First-principles data

According to r2SCAN, Sc2Pd2Si (space group C2/c) has an interband ε2 (0.5 eV) of 59, an interband ε2 (0.75 eV) of 45, an interband ε2 (1 eV) of 39, an interband ε2 (1.25 eV) of 34, an interband ε2 (1.5 eV) of 26 and an interband ε2 (2 eV) of 16. At the r2SCAN level, the (1 1 0) surface plane of Zn2Si2As3P (space group C2, monoclinic) (half a plane of Zn termination above As) shows a mean surface energy of 1.04 J/m² and a mean tensile surface stress averaged over directions of 0.7 N/m. According to r2SCAN, BaMg3Ge2 (space group C2/m, monoclinic) has a mean Bader charge (Ba) of 1.20 e, a mean Bader charge (Mg) of 1.41 e and a mean Bader charge (Ge) of -2.72 e. At the r2SCAN+rVV10 level, Cu(SCN)2 (space group P-1, triclinic) shows a rms displacement at 298 K (N, a) of 0.190 Å, a rms displacement at 298 K (N, b) of 0.123 Å, a rms displacement at 298 K (N, c) of 0.177 Å, a rms displacement at 298 K (S, a) of 0.179 Å, a rms displacement at 298 K (S, b) of 0.128 Å and a rms displacement at 298 K (S, c) of 0.165 Å. According to r2SCAN, a dilute Sn solute in BaAu2 (space group P6/mmm) (remark: it replaces Au) has a heat of solution at saturation of 0.60 eV and a change of volume of 5.7 Å³ per solute atom. At the r2SCAN+SOC level, free carriers (electrons) in InGaAl2O6 (space group C2/c, monoclinic) shows a Seebeck coefficient at 600 K (doping 1e+18 per cm³) of -450 μV/K, a Seebeck coefficient at 600 K (doping 1e+19 per cm³) of -256 μV/K and a Seebeck coefficient at 600 K (doping 1e+20 per cm³) of -96 μV/K. At the HSE06 level, Li_Ca in CaV2O6 (space group C2/m, monoclinic) (remark: further charges may be stable) shows a transition level above valence band (0/-1) of 0.75 eV and a transition level below conduction band (0/-1) of 3.75 eV. According to r2SCAN+rVV10, C4H10Cl2FeN2 (space group C2/c) has a volume of 10 Å³ per atom. When it is measured, the volume is 10.31 Å³/atom (173 K, diffraction).